Calculations on orthorhombic Y<sub>3</sub>Ni<sub>2</sub>Ge<sub>7</sub> (Cmmm) with r²SCAN yield an enthalpy of formation of -0.63 eV atom⁻¹. With r²SCAN, we obtain for Ac2Ba3N6Pu (C2/m) a NN Pu–N separation of 2.13 Å, a NN Ac–N separation of 2.67 Å and a NN Ba–N separation of 2.70 Å. Calculations on interstitial Mg in forsterite (Mg2SiO4) (Pnma) with HSE (remark: further charges may be stable) yield a (+/2+) thermodynamic transition level above the valence band edge of 5.73 eV, a (+/2+) thermodynamic transition level below the conduction band edge of 0.96 eV, a (0/+) thermodynamic transition level above the valence band edge of 6.37 eV and a (0/+) thermodynamic transition level below the conduction band edge of 0.32 eV. Calculations on chalcopyrite MgSiAs<sub>2</sub> with r²SCAN yield an average electronic permittivity ε<sub>el</sub> of 8.71. Calculations on tetragonal TaNb<sub>2</sub>Si<sub>2</sub> (P4/mbm) with r²SCAN yield a density of states within about 0.4 eV of the Fermi energy of 0.510 states/eV per atom. Calculations on Al<sub>3</sub>Sc (111) deposited on TaN-ended Ta<sub>2</sub>N (10−11) with r2SCAN+rVV10 (remark: this method failed its lab check) yield an ideal work of separation (W<sub>sep</sub>) of 2.51 J/m^2, an adhesion energy W<sub>ad</sub> (capped at twice the metal's surface energy) of 2.51 J/m^2 and a contact angle of 48 °. Calculations on tetragonal CaBePF (P4/nmm) with r²SCAN yield an electron eff. mass (ab plane) of 0.33 m_e and an effective electron mass in the c direction of 5.4 m_e. With r²SCAN, we obtain for triclinic HgRuF<sub>6</sub> (P-1) a Ru spin moment magnitude (with SOC) of 1.15 μ_B and a total spin mag. moment incl. SO coupling of 1.99 μB per formula unit. With PET-OMAD-S (machine-learned potential), we obtain for scheelite ZrGeO<sub>4</sub> (biaxially strained by +1.6% in the (100) plane) a volume per atom of 10.6 Å³/atom. In experiments on unstrained ZrGeO4 (I41/a), the volume is 10.41 Å³/atom (diffraction). Calculations on electrons in KNaGeO3 (Pna21) with HSE06 + SOC yield a maximum PF/τ at room temperature of 2.7 ×10¹⁰ W/(m K² s), a maximum PF/τ at 600 K of 7.6 ×10¹⁰ W/(m K² s) and a maximum PF/τ at 900 K of 14 ×10¹⁰ W/(m K² s). Calculations on rhombohedral Y<sub>3</sub>Cu<sub>2</sub>Ga<sub>7</sub> (R-3m) with r²SCAN yield a NN Cu–Ga separation of 2.49 Å, a nearest-neighbour spacing d(Ga–Ga) of 2.63 Å, a NN Y–Cu separation of 3.13 Å and a NN Y–Ga separation of 3.13 Å. With r2SCAN+rVV10 with HSE06 band edges, we obtain for Br<sub>Se</sub> in monoclinic La<sub>4</sub>N<sub>2</sub>Se<sub>3</sub> (C2/c) (Wyckoff site 8f, x = 0.12, y = 0.13, z = 0.54, optimal growth conditions for forming this defect) (remark: further charges may be stable) a formation energy (charge +1, Fermi level at VBM) of -2.26 eV. Calculations on V<sub>O</sub> in orthorhombic Li<sub>2</sub>GeO<sub>3</sub> (Cmc2<sub>1</sub>) (8b lattice site, (x, y, z) = (0.15, 0.18, 0.4), growth limit where this defect forms most easily) with r2SCAN with HSE06 band edges (remark: further charges may be stable) yield a formation energy (charge +2, Fermi level at VBM) of -3.59 eV, a formation energy (charge +1, Fermi level at VBM) of -1.48 eV and a formation energy (charge 0, Fermi level at VBM) of 0.62 eV. Calculations on Zr<sub>2</sub>InN (0001) on Fe<sub>2</sub>B (211) with r2SCAN+rVV10 yield a separation work of 4.77 J/m^2, a shortest nearest-neighbor distance across the interface of 2.33 Å and a Φ(Zr<sub>2</sub>InN) − Φ(Fe<sub>2</sub>B) of -0.232 eV. With r²SCAN, we obtain for Sr2Pd4As3 (I-4m2) (at 4 GPa) a volume per atom of 20.1 Å³/atom. With r²SCAN, we obtain for trigonal Ba<sub>3</sub>Mg<sub>2</sub>Au<sub>4</sub>Zn<sub>2</sub> (P-3m1) a DOS(E<sub>F</sub>) of 0.59 per eV per atom.